Computed values

HfRuPtGa (I-4m2); r2SCAN; field gradient's asymmetry (Hf) 0.00; field gradient Vzz (Ru) 4.05 ×10²¹ V/m²; field gradient's asymmetry (Ru) 0.00
AlCuP₂Se₆ (R3, rhombohedral); r²SCAN+rVV10 with HSE06 band edges; n type limit below conduction band 1.25 eV
La2CdSi2 (C2/m); r2SCAN; volume 25.3 Å³ per atom
Ba2PdIrO6 (I4/m); r2SCAN; mean Bader charge (Ba) 1.61 e; mean Bader charge (Pd) 0.99 e; mean Bader charge (Ir) 2.19 e; mean Bader charge (O) -1.07 e
cubic BaBiO3 (Fm-3m), holes; r²SCAN + SOC (remark: The undoped crystal's own electrons and holes change the coefficient by 10 μV/K or more up to 10²⁰ per cm³ at 300 K, up to 10²¹ at 600 K and up to 10²¹ at 900 K, and the second set's often at heavier doping and lower temperature too. Those values, of which some even have their sign reversed, hang on the overlap, and on giving electrons and holes the same relaxation time. r2SCAN can close a real gap. HSE06 gives these bands a gap of 0.26 eV); Seebeck coefficient at 300 K (doping 1e+18 per cm³) 17 μV/K; Seebeck coefficient at 300 K (doping 1e+19 per cm³) 23 μV/K; Seebeck coefficient at 300 K (doping 1e+20 per cm³) 71 μV/K; Seebeck coefficient at 300 K (doping 1e+21 per cm³) 57 μV/K
amorphous 47.6Al₂O₃-42.9B₂O₃-9.5ZrO₂ (mol%); r²SCAN+rVV10 (remark: a learned potential made the glass); mean Born charge (Al) 2.82 e; mean Born charge (B) 2.24 e; mean Born charge (O) -1.73 e; mean Born charge (Zr) 4.49 e
Ir₅Sc₂B₂P (P4/mbm, tetragonal); r2SCAN; permittivity at 633 nm (ε1) 14; permittivity at 633 nm (ε2) 19
WLiRbO₄ (Cc, monoclinic); r2SCAN; energy above hull 0.0 meV/atom; cohesive energy 5.50 eV/atom; density 4.35 g/cm³; formation energy with spin-orbit coupling -2.401 eV/atom
IrMo (P4/mmm, tetragonal); r2SCAN; plasma frequency 7.57 eV; rms Fermi velocity 8.49 ×10⁵ m/s; resistivity times mean free path 7.57 ×10⁻¹⁶ Ω m²; lowest plasma frequency 7.06 eV; highest plasma frequency 7.81 eV; resistivity times mean free path along best axis 7.03 ×10⁻¹⁶ Ω m²
amorphous 68.4HfO₂-24.3La₂O₃-7.2Al₂O₃ (mol%); r²SCAN+rVV10 (remark: a learned potential made the glass); electronic dielectric constant 4.09; static dielectric constant 21.2
BiAgPd₃ (P2₁/m, monoclinic); r2SCAN; mean interband ε2 from 800 to 2500 nm 38
PtLa₄O₈ (Cmmm, orthorhombic), at 6 GPa; HSE06+BSE (remark: doubtful); binding energy of the lowest direct exciton 1.158 eV
In₁₂Ir₆Sr (R3̄m, rhombohedral); r2SCAN; interband ε2 (0.5 eV) 78; interband ε2 (0.75 eV) 43; interband ε2 (1 eV) 26; interband ε2 (1.25 eV) 20; interband ε2 (1.5 eV) 19; interband ε2 (2 eV) 18
V₂Cu₅O₁₀ (P2₁/c, monoclinic); r²SCAN+U (remark: without LO-TO splitting); highest zone-center phonon frequency 983 cm⁻¹
Zn₂Rh₅NbY₂ (P4/mbm, tetragonal); r2SCAN; field gradient Vzz (Y) -3.78 ×10²¹ V/m²; field gradient's asymmetry (Y) 0.58; field gradient Vzz (Nb) -4.01 ×10²¹ V/m²; field gradient's asymmetry (Nb) 0.00; quadrupole coupling size (Nb) 31.0 MHz; highest NQR line (Nb) 5.17 MHz
FeGe₂C₆P₆ (P3̄1m, trigonal); rVV10; volume 20.1 Å³ per atom
AlInSb₂ (I4̄2d, tetragonal), (001) surface, top layer half a plane of Sb, then InAl, from the bulk band edges; HSE06; surface ionization energy 5.01 eV
RhAgCs₂Cl₆ (P3̄m1, trigonal), -1% biaxial strain in the (10-10) plane; r2SCAN (remark: without LO-TO splitting); highest zone-center phonon frequency 298 cm⁻¹
iodosyl sulfate (C2/c, monoclinic), nitrogen substitutional on oxygen, site 8f at 0.22 0.49 0.14; r²SCAN+rVV10 with HSE06 band edges; unpaired electrons (charge +1) 0.00; unpaired electrons (charge 0) 1; unpaired electrons (charge -1) 0.00
LiYTi2O6 (R3), -0.5% uniaxial strain along [11-20]; HSE06+BSE; binding energy of the lowest direct exciton 0.683 eV; energy of the lowest bright exciton 4.375 eV; refractive index at 589 nm with excitons 2.409
Sr3Al2Sn3 (Cmcm); r2SCAN; states at the Fermi level per eV per atom of its element (Sr 4d) 0.19; states at the Fermi level per eV per atom of its element (Al 3p) 0.099; states at the Fermi level per eV per atom of its element (Sn 5s) 0.019; states at the Fermi level per eV per atom of its element (Sn 5p) 0.16
strontium nitride hydride (Fd3̄m, cubic); r2SCAN; volume 19.7 Å³ per atom
barium diazide (P2₁/m, monoclinic); r2SCAN; electrons per atom (filled shells, Ba 5p) 6.0; band centre from the valence band top (filled shells, Ba 5p) -11.24 eV; electrons per atom (filled shells, N 2p) 3.3; band centre from the valence band top (filled shells, N 2p) -4.11 eV
Fr2Np3O8(TeO3)2 (P-1); r2SCAN; formation energy -2.40 eV per atom
GaNi₁₂Co₃ (P4/mmm, tetragonal); r2SCAN; plasma frequency 5.28 eV; rms Fermi velocity 3.71 ×10⁵ m/s; resistivity times mean free path 8.92 ×10⁻¹⁶ Ω m²; lowest plasma frequency 4.73 eV; highest plasma frequency 5.54 eV; resistivity times mean free path along best axis 7.64 ×10⁻¹⁶ Ω m²
iron monoaluminide (Pm3̄m, cubic), +2% uniaxial strain along [110], other dimensions held; r²SCAN+SOC; calculated band gap 0.00 eV [experimental value: unstrained FeAl (Pm-3m): band gap = 0 eV (metallic, no gap)]
V2GaC (P63/mmc), Mo substituting for V, 1 in 16; AM05; density of states within about 0.4 eV of the Fermi level 0.580 states/eV per atom
GaAg₂BS₄ (I4̄, tetragonal); r2SCAN (remark: no self-trapped carrier was found); hole self-trapping energy 0.00 eV
GaMn₂Nb (Fm3̄m, cubic); r2SCAN; bulk modulus 113 GPa
Ru₂CoSr₆O₁₂ (C2/m, monoclinic); r²SCAN+U; elastic constant (C46) 0.1 GPa
Ta2O5 (Cm), at 300 K; r2SCAN; median free path (heat carriers) 18 nm; median speed (heat carriers) 2.5 km/s; median lifetime (heat carriers) 6.6 ps
Al4GaP5 (I-4); r2SCAN; volume 20.4 Å³ per atom